Ni₃SnIn₂ [P6̄m2] / DFT (PBEsol) / softest optical mode frequency at q = 0 (negative if unstable) 78.48 cm-1 / e-ph resistivity at 300 K (I ∥ ab) 25.03 μΩ cm / c-axis ρ_e-ph at 300 K 4.355 μΩ cm / electron-phonon coupling constant λ 0.186 / mean free path l_e of conduction electrons at 300 K 13.46 nm
ordered Ta₀.₅Nb₀.₅N [P4/mmm] / DFT (PBEsol) / softest optical mode frequency at q = 0 (negative if unstable) -247.9 cm-1
ZnHgSTe [P3m1] / Stillinger-Weber (force field) / softest optical mode frequency at q = 0 (negative if unstable) 60.00 cm-1
TiAgMoAl₅ [P4/mmm] / PET-OMat-S (machine-learned potential) / softest optical mode frequency at q = 0 (negative if unstable) 127.9 cm-1
AlB2-type NbB2 [P6/mmm] / MACE-MPA-0 (machine-learned potential) / softest optical mode frequency at q = 0 (negative if unstable) 354.4 cm-1
Si₂CSn [Fmm2] / rev-vdW-DF2 / softest optical mode frequency at q = 0 (negative if unstable) 138.6 cm-1
magnesium germanium nitride [R3̄m] / DFT (PBEsol) / softest optical mode frequency at q = 0 (negative if unstable) 213.6 cm-1 / direction-averaged lattice contribution to the thermal conductivity at 300 K 18.44 W/mK / phonon thermal conductivity perpendicular to the c-axis at 300 K 20.26 W/mK / c-axis κ_lat at 300 K 14.81 W/mK / mean κ_lat of the monoisotopic crystal at T = 300 K 19.41 W/mK
AlB2-type scandium diboride, +0.8% biaxial strain in the (10-10) plane / CHGNet 0.3.0 (machine-learned potential) / softest optical mode frequency at q = 0 (negative if unstable) 286.9 cm-1
SbAuPdSn [P3m1] / DFT (r2SCAN) / softest optical mode frequency at q = 0 (negative if unstable) 61.95 cm-1
TaAlN₂ [P3m1] / DFT (PBEsol) / softest optical mode frequency at q = 0 (negative if unstable) 151.2 cm-1
bismuth sulphide [R3̄m], +1.5% biaxial strain in the (0001) plane, other dimensions held / optB88-vdW / softest optical mode frequency at q = 0 (negative if unstable) 39.62 cm-1
ordered Hg₀.₅Zn₀.₅S [P3m1] / PET-MAD-S 1.6 (machine-learned potential) / softest optical mode frequency at q = 0 (negative if unstable) 37.71 cm-1 / direction-averaged lattice contribution to the thermal conductivity at 300 K 1.552 W/mK / phonon thermal conductivity perpendicular to the c-axis at 300 K 1.815 W/mK / c-axis κ_lat at 300 K 1.024 W/mK / mean κ_lat of the monoisotopic crystal at T = 300 K 1.578 W/mK
marcasite-type RuAs2 [Pnnm] / DFT (PBEsol) / softest optical mode frequency at q = 0 (negative if unstable) 128.6 cm-1 / direction-averaged lattice contribution to the thermal conductivity at 300 K 35.82 W/mK / mean κ_lat of the monoisotopic crystal at T = 300 K 38.22 W/mK [observed: thermal conductivity 16 W/(m K) (polycrystal, 295 K, laser flash)]
wurtzite AlN [P63mc], at 5 GPa / DFT (PBEsol) / softest optical mode frequency at q = 0 (negative if unstable) 235.3 cm-1 / direction-averaged lattice contribution to the thermal conductivity at 300 K 360.6 W/mK / phonon thermal conductivity perpendicular to the c-axis at 300 K 372.3 W/mK / c-axis κ_lat at 300 K 337.2 W/mK / mean κ_lat of the monoisotopic crystal at T = 300 K 361.1 W/mK [observed: AlN (P63mc) at ambient pressure: thermal conductivity 260 W/(m K) (ceramic, >99.8% purity), thermal conductivity 170 W/(m K) (packaging ceramic)]
AgAl [P2₁3] / PET-OMAD-S (machine-learned potential) / softest optical mode frequency at q = 0 (negative if unstable) 61.12 cm-1
fluorite ceric oxide / DFT (PBEsol) / softest optical mode frequency at q = 0 (negative if unstable) 279.8 cm-1